First-principles data

monoclinic Na$_{2}$In$_{2}$SiS$_{6}$ [Cc, #9]; HSE06 hybrid DFT; calculated energy band gap: 3.46 eV [observed: band gap 3.27 eV (monoclinic)]
triclinic Y$_{8}$Cu$_{7}$MgO$_{20}$ [P1, #1]; r2SCAN+U; calculated energy band gap: 1.70 eV
wolframite-type scandium tantalate [P2/c, #13], +1.5% (010) biaxial strain, out-of-plane dimension fixed; HSE12s; calculated energy band gap: 6.02 eV
trigonal NaLiMgTe$_{2}$ [P3m1, #156]; HSE06 hybrid DFT; calculated energy band gap: 2.79 eV
cubic Al$_{4}$GeS$_{4}$ [Pa$\bar{3}$, #205]; HSE06 hybrid DFT; calculated energy band gap: 3.55 eV
trigonal SnSeTe [P3m1, #156]; DFT-LDA; calculated energy band gap: 0.00 eV
rhombohedral Sb [R-3m]; AM05; calculated energy band gap: 0.00 eV [observed: Sb (amorphous): band gap 0.1 eV]
RuSi [Pnma]; HSE06 hybrid DFT; calculated energy band gap: 0.00 eV [observed: RuSi (P213): band gap 0.31 eV (activated resistivity)]